r2SCAN+rVV10 predicts that cristobalite-like GeSe2 (No. 122) has a mean linear thermal expansion at 300 K of 11.6 ppm/K, a mean linear thermal expansion from 300 to 1000 K of 11.9 ppm/K, a fully quasi harmonic thermal expansion at 300 K of 12.3 ppm/K, a mean Gruneisen parameter at 300 K of 0.49, a thermal pressure at 300 K of 0.70 MPa/K and a zero point swelling of 0.29 % of volume. Experiment gives GeSe2 (amorphous) a linear thermal expansion coefficient of 15.7 10⁻⁶/K.

r2SCAN+rVV10 gives Cd3ZnSe4 (P-43m) a mean linear thermal expansion at 300 K of 4.7 ppm/K, a mean linear thermal expansion from 300 to 1000 K of 5.1 ppm/K, a fully quasi harmonic thermal expansion at 300 K of 4.9 ppm/K, a mean Gruneisen parameter at 300 K of 0.54, a thermal pressure at 300 K of 0.79 MPa/K and a zero point swelling of 0.32 % of volume.

r²SCAN gives MoP (No. 187) a mean linear thermal expansion at 300 K of 5.5 ppm/K, a mean linear thermal expansion from 300 to 1000 K of 6.3 ppm/K, a fully quasi harmonic thermal expansion at 300 K of 5.6 ppm/K, an electrons part of thermal expansion of 0.1 ppm/K, a mean Gruneisen parameter at 300 K of 1.49 and a thermal pressure at 300 K of 3.7 MPa/K.

r²SCAN predicts that LaCu2 (No. 191) has a mean linear thermal expansion at 300 K of 12.2 ppm/K, a mean linear thermal expansion from 300 to 1000 K of 12.6 ppm/K, a fully quasi harmonic thermal expansion at 300 K of 13.1 ppm/K, an electrons part of thermal expansion of 0.1 ppm/K, a mean Gruneisen parameter at 300 K of 1.28 and a thermal pressure at 300 K of 2.5 MPa/K.

r²SCAN gives CrB-type NbB (Cmcm) a mean linear thermal expansion at 300 K of 5.0 ppm/K, a mean linear thermal expansion from 300 to 1000 K of 6.2 ppm/K, a fully quasi harmonic thermal expansion at 300 K of 5.1 ppm/K, a mean Gruneisen parameter at 300 K of 1.50, a thermal pressure at 300 K of 4.0 MPa/K and a zero point swelling of 0.57 % of volume. Measurements on it find a linear thermal expansion coefficient of 12.9 10⁻⁶/K (300 to 1300 K).

r2SCAN+rVV10 gives ordered W0.5Mo0.5Se2 (No. 187) a mean linear thermal expansion at 300 K of 7.6 ppm/K, a mean linear thermal expansion from 300 to 1000 K of 7.9 ppm/K, a fully quasi harmonic thermal expansion at 300 K of 8.0 ppm/K, a mean Gruneisen parameter at 300 K of 0.45, a thermal pressure at 300 K of 0.82 MPa/K and a zero point swelling of 0.27 % of volume.

r²SCAN gives orthorhombic BaCu2S2 a mean linear thermal expansion at 300 K of 23.0 ppm/K, a mean Gruneisen parameter at 300 K of 2.37, a thermal pressure at 300 K of 4.8 MPa/K, a zero point swelling of 0.68 % of volume, a volume at 300 K of 19.69 Å³/atom and a density at 300 K of 5.54 g/cm³. In experiments on it, the volume is 19.67 Å³/atom (diffraction).

r²SCAN gives ordered Ga0.5Al0.5P (No. 160) a mean linear thermal expansion at 300 K of 4.4 ppm/K, a mean linear thermal expansion from 300 to 1000 K of 5.3 ppm/K, a fully quasi harmonic thermal expansion at 300 K of 4.5 ppm/K, a mean Gruneisen parameter at 300 K of 0.68, a thermal pressure at 300 K of 1.2 MPa/K and a zero point swelling of 0.48 % of volume.